trigonal KLaCdCl<sub>6</sub> (P-31c, No. 163); r2SCAN+rVV10; in-plane (ab) hole effective mass: 17 m_e; hole effective mass along the c axis: 11 m_e
wurtzite InP (P6<sub>3</sub>mc, No. 186); r2SCAN+rVV10; in-plane (ab) hole effective mass: 0.61 m_e; hole effective mass along the c axis: 0.98 m_e [measured: InP (P63mc): hole mass 0.25 m_e (nanostructure, in the basal plane, magneto-photoluminescence up to 29 T), hole mass 0.81 m_e (nanostructure, along c, magneto-photoluminescence up to 29 T)]
CoFeCl4 (P-42c); r2SCAN+U+rVV10; in-plane (ab) hole effective mass: 3.7 m_e
rhombohedral Zn<sub>3</sub>FeCr<sub>8</sub>Se<sub>16</sub> (R3m, No. 160); r2SCAN meta-GGA; in-plane (ab) hole effective mass: 3.3 m_e; hole effective mass along the c axis: 3.7 m_e
monoclinic FrTa(AsO<sub>4</sub>)<sub>2</sub> (C2/m, No. 12); r2SCAN meta-GGA; hole effective mass along the b axis: 3.2 m_e; hole effective mass at 12° from the normal to the ab plane: 7.3 m_e; effective hole mass along a direction 12° from the a axis: 11 m_e
triclinic VS<sub>2</sub>I<sub>2</sub> (P-1, No. 2); r2SCAN+rVV10; m<sub>h</sub>* at 10° from [01−1]: 2.6 m_e; m<sub>h</sub>* at 7° from [1−1−1]: 4.0 m_e; m<sub>h</sub>* (26° from b*): 6.4 m_e
rhombohedral Rb<sub>2</sub>K<sub>2</sub>ZnSb<sub>2</sub> (R-3m, No. 166); r2SCAN+rVV10; in-plane (ab) hole effective mass: 2.3 m_e; hole effective mass along the c axis: 4.7 m_e
C18H14BrNO2S (P-1); r2SCAN+rVV10; m<sub>h</sub>* at 19° from [110]: 12 m_e; m<sub>h</sub>* at 22° from [1−10]: 46 m_e
Y6O5F8 (P21/c); r2SCAN meta-GGA; hole effective mass along the b axis: 0.77 m_e; hole effective mass along [100]: 17 m_e
monoclinic Rb<sub>2</sub>SiH<sub>2</sub>F<sub>4</sub> (C2/m, No. 12); r2SCAN meta-GGA; hole effective mass at 14° from the a* axis: 5.5 m_e; effective hole mass along a direction tilted 14° from the c axis: 8.9 m_e; hole effective mass along the b axis: 18 m_e
Ce2SiBr2 (R-3m); r2SCAN+rVV10; in-plane (ab) hole effective mass: 18 m_e
orthorhombic CuCdPdO<sub>4</sub> (Imma, No. 74); r2SCAN meta-GGA; hole effective mass along the c axis: 3.3 m_e; hole effective mass along [100]: 8.3 m_e; hole effective mass along the b axis: 10 m_e
trigonal CdTiTeO<sub>6</sub> (P-31c, No. 163); r2SCAN meta-GGA; in-plane (ab) hole effective mass: 2.2 m_e; hole effective mass along the c axis: 1.9 m_e
UAc₂K₂S₆ (No. 12); r2SCAN+rVV10; hole effective mass along the b axis: 5.2 m_e; hole effective mass along [100]: 7.2 m_e
NaPuS2 (R-3m); r2SCAN meta-GGA; in-plane (ab) hole effective mass: 0.47 m_e; hole effective mass along the c axis: 6.7 m_e
NaTl2In3Cl6 (C2/m); r2SCAN+rVV10; hole effective mass along the b axis: 0.39 m_e; m<sub>h</sub>* at 7° from [10−1]: 0.58 m_e; m<sub>h</sub>* at 10° from [101]: 1.8 m_e
triclinic CeB<sub>2</sub>O<sub>4</sub>Cl (P-1, No. 2); r2SCAN+U; effective hole mass along a direction 18° from the a axis: 42 m_e
low-BaSi<sub>2</sub>O<sub>5</sub>; r2SCAN meta-GGA; hole effective mass along the b axis: 1.8 m_e; hole effective mass along [100]: 11 m_e; hole effective mass along the c axis: 19 m_e
orthorhombic YIn<sub>2</sub>IO<sub>8</sub> (Cmmm, No. 65); r2SCAN meta-GGA; hole effective mass along [100]: 0.30 m_e; hole effective mass along the c axis: 14 m_e
tetragonal NaSr<sub>2</sub>CmTi<sub>4</sub>O<sub>12</sub> (P-42m, No. 111); r2SCAN meta-GGA; in-plane (ab) hole effective mass: 4.5 m_e; hole effective mass along the c axis: 1.8 m_e
tetragonal Zr<sub>2</sub>RuPtBi<sub>2</sub> (I-42d, No. 122); r2SCAN meta-GGA; in-plane (ab) hole effective mass: 0.69 m_e; hole effective mass along the c axis: 0.78 m_e
K4MgCl6 (R-3c); r2SCAN+rVV10; in-plane (ab) hole effective mass: 14 m_e; hole effective mass along the c axis: 30 m_e
monoclinic K<sub>3</sub>SmTb<sub>2</sub>Te<sub>6</sub> (C2/m, No. 12); r2SCAN+rVV10; hole effective mass along the b axis: 0.38 m_e; hole effective mass along [100]: 0.38 m_e; hole effective mass perpendicular to the ab plane: 2.1 m_e
BiTa(P2O7)2 (P21/c); r2SCAN meta-GGA; hole effective mass along the b axis: 2.6 m_e; m<sub>h</sub>* at 7° from [10−1]: 5.2 m_e; m<sub>h</sub>* at 6° from [101]: 13 m_e